Bi
Ionization energy: 7.29 eV

Po
Ionization energy: 8.42 eV

At
Ionization energy: 9.32 eV

Rn
Ionization energy: 10.75 eV

Fr
Ionization energy: 4.07 eV

Ra
Ionization energy: 5.28 eV

Ac
Ionization energy: 5.38 eV

Th
Ionization energy: 6.31 eV

U
Ionization energy: 6.19 eV

Np
Ionization energy: 6.27 eV